ZrO(SO₄) in Pnma, No. 62 by DFT (r2SCAN) → atomic volume 16 Å³/atom
Cd2ZnS2Se in P3m1 by DFT-PBEsol → atomic volume 24 Å³/atom
Y2Hf2Ni3 in R-3m by DFT (r2SCAN) → atomic volume 20 Å³/atom
C₉H₆BrClS in P2₁/c, No. 14 by r²SCAN+rVV10 → atomic volume 12 Å³/atom
CoNiCuAl₃ in Pmmm, No. 47, periodic 1/1 multilayer by EAM (force field) → atomic volume 13 Å³/atom
Sc₂FePtC in P4/mmm, No. 123 by DFT (r2SCAN) → atomic volume 15 Å³/atom
Fe₂Pt in P-3m1, No. 164, at 5 gigapascals by PET-OMat-S (machine-learned potential) → atomic volume 13 Å³/atom
Ca₂IrPdZn in Imm2, No. 44 by DFT (r2SCAN) → atomic volume 21 Å³/atom
TiAu4Al3 in P4/mmm by DFT-PBEsol → atomic volume 16 Å³/atom
HfZr₃Sn₂C₂ in P3m1, No. 156 by DFT (r2SCAN) → atomic volume 18 Å³/atom
γ-MgH2 in Pbcn by DFT-PBEsol → atomic volume 10 Å³/atom [observed: MgH2 (P42/mnm): volume = 10.27 Å³/atom (diffraction)]
SrCuTeO5 in C2/c by DFT (r2SCAN) → atomic volume 13 Å³/atom
Na₂CdGe₂Se₆ in Cc, No. 9 by r²SCANh → atomic volume 28 Å³/atom [observed: volume = 27.11 Å³/atom (296 K, diffraction)]
HfSnSi₂O₈ in I-4m2, No. 119 by DFT-PBEsol → atomic volume 11 Å³/atom
Nb₂SbO₆ in C2/c, No. 15 by DFT (r2SCAN) → atomic volume 13 Å³/atom
BaFe₂O(BO₃)₂ in R32, No. 155 by r²SCAN+U → atomic volume 16 Å³/atom